DFT results

compound  symmetry  method  volume [Å3/atom]  measured
wurtzite ZnTe  -  DFT (PBEsol)  28.0  volume = 27.59 Å³/atom (diffraction)
monoclinic Sc2Pt2In  C2/c, monoclinic  DFT (r2SCAN)  19.3  -
tetragonal Rh2PtBe4  I4/mmm, tetragonal  r²SCAN+rVV10  10.3  -
c-BP  -  GFN1-xTB (tight binding)  12.0  volume = 11.77 Å³/atom (diffraction)
CaC2-II  C2/c, monoclinic  DFT (PBEsol)  15.6  CaC2 (P-1): volume = 16.32 Å³/atom (diffraction)
TaW2  Fmmm  DFT (PBEsol)  16.2  -
trigonal Sr3O2(CN2)  P-3m1, trigonal  DFT (r2SCAN)  16.9  -
triclinic TcO(SO4)·H2O  P-1, triclinic  DFT (r2SCAN)  11.2  -
α-Hf  -  DFT (PBE)  22.5  volume = 22.38 Å³/atom (diffraction)
orthorhombic ThMo2B6  Immm, orthorhombic  DFT (r2SCAN)  10.6  -
ZrSeS2  P21/m  r²SCAN+rVV10  22.3  -
hexagonal RbS  P6_3/mmc, hexagonal  r²SCAN+rVV10  32.5  RbS (R-3m): volume = 39.38 Å³/atom (diffraction)
TiTeSe  P-3m1  r²SCAN+rVV10  25.0  -
cubic AgMo3  Pm-3m, cubic  EAM (force field)  17.5  -
inverse perovskite LiBaF3  -  DFT (PBEsol)  12.4  -
rhombohedral CaZrN2  R-3m, rhombohedral  DFT (r2SCAN)  13.3  -
rhombohedral HgBr2  R-3m, rhombohedral  PBE+D3(BJ)  30.0  HgBr2 (Cmc21): volume = 32.73 Å³/atom (diffraction)
eulytite-type Bi4Ge3O12  -  hybrid DFT (HSE06)  15.7  volume = 15.22 Å³/atom (diffraction)
orthorhombic RbTlNi3S4  Fmm2, orthorhombic  r²SCAN+rVV10  21.2  -
L12 YPt3  Pm-3m  DFT (PBE)  17.5  volume = 16.84 Å³/atom (diffraction)
tetragonal Zr2Ni  I4/mcm, tetragonal  DFT (PBEsol)  17.7  volume = 18.32 Å³/atom (diffraction)
monoclinic BaTi2Se4  P2/m, monoclinic  DFT (PBEsol)  24.9  -
B3 AlAs  -  r²SCAN+D3(BJ)  22.6  volume = 22.67 Å³/atom (diffraction)
cubic ScIrZn2  F-43m, cubic  DFT (PBE)  15.9  -